Computed values

We ran r2SCAN+rVV10 on C₁₂H₁₄N₂O₅ (P-1, no. 2) and found that its volume per atom is 8.8 Å3/atom.
When a neutral Te monovacancy in O₂Te (C2/c, no. 15) (Te-rich) is calculated with r2SCAN+rVV10, the energy of formation with atoms fixed at their unrelaxed positions is 9.51 eV and the change in net magnetisation is 2 μB.
We ran HSE on Na2LiNiCl6 (P1) and found that its calculated band gap is 1.21 eV.
When interstitial Sr in Sr2PO3N (Pnma) (in the growth that favours it most) is calculated with r2SCAN with HSE06 band edges (remark: further charges may be stable), the defect formation energy with E_F halfway between the VBM and CBM is 5.57 eV.
We ran r2SCAN+rVV10 on SSeTlY (P-6m2, no. 187) and found that its energy above the hull (EAH) is 6 meV/atom, its E_coh is 4.78 eV per atom, its density is 6.20 g cm⁻³ and its formation energy with SOC is -1.627 eV per atom.
We ran r²SCAN on Ag₃Ge₂P₆Si₃ (I-43m, no. 217) and found that its rigidity modulus is 44 GPa and its modulus of elasticity in tension is 112 GPa.
When Ag₂GeHgS₄ (Pc, no. 7) is calculated with r²SCAN, the calculated band gap is 0.85 eV.
We ran PBEsol+D3 on AsAuSn (R3m, no. 160) and found that its calculated band gap is 0.35 eV.
We ran GGA-PBEsol on a Rh-for-Li substitution (site 2 of 2) in hexagonal LiO (1 of 16 replaced) (remark: doubtful: the moment doesn't fit the electron count, so bands are partly filled on this k-mesh) and found that its net spin magnetic moment per cell is 0.778 μB and its max. atomic spin moment m_s is 0.192 μB.
When Sr8Ge3N4 (Cc) is calculated with HSE, the calculated lowest direct bandgap is 0.82 eV and the calculated band gap with SOC is 0.82 eV.
When Au₅Ca₅Zn₂ (C2/m, no. 12) is calculated with r²SCAN, the ⟨V_Bader⟩(Ca) is 14.5 Å3, the ⟨V_Bader⟩(Au) is 34.5 Å3 and the ⟨V_Bader⟩(Zn) is 19.3 Å3.
When Sr4Pd4Al (P42/n) is calculated with r²SCAN, the imaginary part of the dielectric constant due to interband transitions at 0.5 eV is 70, the imaginary part of the dielectric constant due to interband transitions at 0.75 eV is 39, the imaginary part of the dielectric constant due to interband transitions at 1 eV is 28, the imaginary part of the dielectric constant due to interband transitions at 1.25 eV is 21, the imaginary part of the dielectric constant due to interband transitions at 1.5 eV is 14 and the imaginary part of the dielectric constant due to interband transitions at 2 eV is 10.
When AlCo₂Tb₂ (Immm, no. 71) is calculated with r²SCAN, the ⟨V_Bader⟩(Tb) is 17.9 Å3, the ⟨V_Bader⟩(Co) is 20.7 Å3 and the ⟨V_Bader⟩(Al) is 16.6 Å3.
We ran HSE on YSn2Bi (P4/mmm) and found that its calculated band gap with SOC is 0.00 eV.
We ran r2SCAN+rVV10 on orthorhombic SeSn (Pnma, no. 62) and found that its incompressibility is 30 GPa. Experimentally, it has a bulk modulus of 39.8 GPa (GeS-type orthorhombic (Phase I), powder, 300 K, EOS fit to synchrotron XRD P-V data).
When AlGe₂Pd₇ (I4/mmm, no. 139) is calculated with r²SCAN, the electron occupation of the 4d subshell per palladium atom is 9.3, the occupied Pd 4d band centre relative to E_F is -3.33 eV, the electron occupation of the 3p subshell per aluminum atom is 2.0, the occupied Al 3p band centre relative to E_F is -3.89 eV, the electron occupation of the 4s subshell per germanium atom is 1.4 and the occupied Ge 4s band centre relative to E_F is -9.62 eV.
We ran GGA-PBEsol on CNZr₄ (Cmmm, no. 65) and found that its volume per atom is 16.2 Å3/atom.
When FrBiTe2 (R-3m) is calculated with r2SCAN+rVV10 shifted to the HSE06 gap, the calculated onset–gap separation (E_onset − E_gap) is 0.30 eV, the threshold energy for direct absorption of 10 per micrometer is 2.08 eV, the absorption coefficient at 589 nm from direct transitions is 12 per μm and the ideal solar cell efficiency η (thickness L = 0.5 μm, direct absorption) is 21.1 %.
When Ca₂SSb₂Sr₂ (I4/mmm, no. 139) (+2.25% [001]/[110] shear strain) is calculated with GGA-PBEsol, the conduction-band effective mass is 0.24 m_e.
We ran r2SCAN+rVV10 shifted to the HSE06 gap on SbSeF (P3m1) and found that its calculated onset–gap separation (E_onset − E_gap) is 0.09 eV, its threshold energy for direct absorption of 10 per micrometer is 2.70 eV, its absorption coefficient at 589 nm from direct transitions is 2.6 per μm and its ideal solar cell efficiency η (thickness L = 0.5 μm, direct absorption) is 27.8 %.
We ran r²SCAN on Co₃Hf₂Zn (R-3m, no. 166) and found that its nearest-neighbour spacing d(Co–Co) is 2.44 angstrom, its distance between the nearest cobalt and zinc atoms is 2.51 angstrom and its distance between the nearest hafnium and cobalt atoms is 2.85 angstrom.
We ran r2SCAN+rVV10 on tetragonal Ti₅Si₄(001) deposited on tetragonal Ba₂HfS₄(001) (remark: this method failed a lab check: work of separation) and found that its work of separation is 1.45 J/m².
We ran HSE on uklonskovite (NaMg(SO₄)F·2H₂O) and found that its calculated lowest direct bandgap is 7.14 eV, its density is 2.38 g cm⁻³ and its energy above the convex hull of competing phases is 3 meV/atom. Experiment gives it a density of 2.42 g/cm³ (uklonskovite).
We ran HSE on the (110) surface of Mg₃Nb₂O₈ (C2/m, no. 12) (outermost layer a half layer of Mg, subsurface O, O, Mg and Nb, from the bulk band edges) and found that its conduction band minimum below the vacuum level is 1.08 eV.